## AuTaWTe5 (space group P21/m)
r²SCAN+rVV10 results
cell volume per atom: 28.3 Å³ per atom

## Y3Au3Zn8 (space group C2/m)
r2SCAN results
density of states at the Fermi level: 0.46 per eV per atom

## orthorhombic CaZrO3 (010) on monoclinic ZrSe3 (001)
r²SCAN+rVV10 results
interface separation energy: 0.426 J/m^2
d_min (film–substrate): 3.10 Å
interfacial dipole: 0.376 eV

## WRe2S2Se4 (space group Cm)
r²SCAN+D3(BJ) results
remark: doubtful: the gap is so narrow that the bands may be inverted
conduction-band effective mass: 0.87 m_e

## Ca2Au5Ga3 (space group P-4m2)
r2SCAN results
reflection dip wavelength λ_dip: 610 nm
reflectivity at the dip: 57 %

## MoPt2 (space group Immm), +1.6% biaxial strain in the (100) plane
PBEsol results
remark: without LO-TO splitting
highest Γ-point phonon frequency: 174 1/cm

## Ba3MgU2O9 (space group P-3m1)
r²SCAN+U results
remark: One compound that might be among its lowest competing phases, Ba17U11O42 (from the Materials Project, space group P-1, with 70 atoms in its primitive cell), went uncalculated, so the energy above the hull may be too low
energy above the convex hull: 0.0 meV/atom

## ordered GeSe0.75S0.25 (space group P-1), point defect F_Se, 2i site at (0.3, 0.81, 0.85)
r²SCAN+rVV10 with HSE06 band edges results
charge-state transition level (+/-) referenced to the VBM: 1.02 eV
charge-state transition level (+/-) under the CBM: 0.44 eV

## ordered Cd0.25Zn0.75S (space group P-43m)
r2SCAN results
mass-specific heat capacity at 300 K: 0.418 J/g·K

## RhRuF6 (space group P312)
r2SCAN results
conduction-band effective mass: 33.00 m_e

## Fe2Rh5Ge (space group Pbam)
r2SCAN results
zz component of the Fe electric-field-gradient tensor in its principal axis system: -2.63 ×10²¹ V/m²
iron electric field gradient (EFG) asymmetry parameter: 0.55
zz component of the Ge electric-field-gradient tensor in its principal axis system: 5.24 ×10²¹ V/m²
germanium electric field gradient (EFG) asymmetry parameter: 0.09
magnitude of CQ(Ge): 24.8 MHz
highest pure quadrupole resonance frequency of germanium: 4.13 MHz

## Fe2Co3Ga (space group P-3m1)
MACE-MPA-0 (machine-learned potential) results
C44: 87.87 GPa
ν_VRH: 0.290
longitudinal sound velocity vl (polycrystalline): 6.361 km/s
transverse acoustic velocity vT in polycrystalline form: 3.458 km/s
Debye temperature derived from elastic moduli: 504.9 K

## Sr2InBi4 (space group I4/mmm)
r²SCAN+rVV10 results
B0: 41 GPa

## MgMoNi14 (space group P4/mmm)
r2SCAN results
average Bader volume per Mg atom: 4.7 Å³
average Bader volume per Mo atom: 12.9 Å³
average Bader volume per Ni atom: 11.4 Å³

## Ta5Cr (space group P-3m1)
r2SCAN results
cell volume per atom: 17.0 Å³ per atom

## Sc4RuPt2 (space group R-3m)
r2SCAN results
reflectivity for light of wavelength 450 nm: 42 %
reflectivity for light of wavelength 550 nm: 47 %
reflectivity for light of wavelength 633 nm: 55 %
reflectivity for light of wavelength 650 nm: 57 %

## Y3Pd (space group Cmcm)
r2SCAN results
zz component of the Pd electric-field-gradient tensor in its principal axis system: 11.9 ×10²¹ V/m²
palladium electric field gradient (EFG) asymmetry parameter: 0.41
magnitude of CQ(Pd): 191 MHz
highest pure quadrupole resonance frequency of palladium: 55.5 MHz

## Ca2Zn3Ga (space group Cm)
r2SCAN results
first-neighbor distance r(Zn–Ga): 2.58 Å
smallest zinc–zinc separation d_min: 2.59 Å
first-neighbor distance r(Ca–Zn): 3.06 Å

## TiCl3 (space group C2/m)
r²SCAN+U+rVV10 results
magnetization M: 0.00 μ_B/atom

## NiGe2 (space group Pnnm), at the lattice parameters of PtGe2
PBEsol results
room-temperature resistivity: 29.9 μΩ cm

## Sc6Ge2BiTe3 (space group C2/m)
r2SCAN results
imaginary part of the interband dielectric function at 0.5 eV: 0.73
imaginary part of the interband dielectric function at 0.75 eV: 2.8
imaginary part of the interband dielectric function at 1 eV: 7.7
imaginary part of the interband dielectric function at 1.25 eV: 12
imaginary part of the interband dielectric function at 1.5 eV: 16
imaginary part of the interband dielectric function at 2 eV: 13

## AgAsSe2 (space group R-3m)
HSE06+D3 results
calculated E_gap: 0.33 eV
experimental value: AgAsSe2 (rocksalt (B1), Fm-3m): band gap 0.9 eV

## NaBa3RuIrO9 (space group P63mc)
r2SCAN results
mean Ru spin moment together with the spin it induces in its surroundings: 2.66 μB
mean Ir spin moment together with the spin it induces in its surroundings: 2.66 μB

## KCoSbF6 (space group P3)
r²SCAN+U results
effective hole mass parallel to the ab plane: 3.3 m_e

## V on InGaAs2 (001)
r²SCAN with HSE06 band edges results
remark: this method failed a lab check: a barrier's change between two contacts on one III–V crystal; this method failed a lab check: a barrier's change between two nitrides or other such compounds on Si or Ge
p-SBH: 0.52 eV

## AgTaF6 (space group P42/mcm)
GW (G0W0 from r²SCAN) results
calculated minimum direct band gap: 7.32 eV
VBM quasiparticle weight Z: 0.80
quasi-particle pole strength at the conduction band bottom: 0.85
calculated energy gap including spin-orbit interaction: 7.15 eV
calculated smallest same-k valence-to-conduction gap with SOC: 7.18 eV

## trigonal MgO2H2 (0001) on mullite-type Bi2Al4O9 (100)
r²SCAN+rVV10 results
interface separation energy: 0.265 J/m^2
d_min (film–substrate): 2.49 Å
interfacial dipole: -1.76 eV

## Bi2Ga2Al2O9 (space group Pbam)
r2SCAN results
bulk modulus divided by modulus of rigidity: 1.73
longitudinal elastic wave velocity (vl): 5.53 km/s
shear wave velocity: 3.16 km/s
mean sound velocity vm: 3.51 km/s
θ_Debye: 452 K
minimum lattice thermal conductivity: 1.2 W m-1 K-1

## Mg8Pd2Au (space group Immm)
r2SCAN results
imaginary part of the interband dielectric function at 3 eV: 7.8
imaginary part of the interband dielectric function at 5 eV: 2.5

## Zr4TaWTc4C5 (space group P4mm)
r2SCAN results
shear modulus: 158 GPa
Young's modulus: 395 GPa

## film of crystalline Mo3TaN4 on amorphous HfO2
r2SCAN results
remark: a learned potential made the glass
Φm,vac (separated metal slab): 3.616 eV
unrelaxed interfacial separation energy per unit area: 2.323 J/m^2

## Pt6Cu5Si (space group Cmmm)
r2SCAN results
first-neighbor distance r(Pt–Si): 2.52 Å
first-neighbor distance r(Pt–Cu): 2.55 Å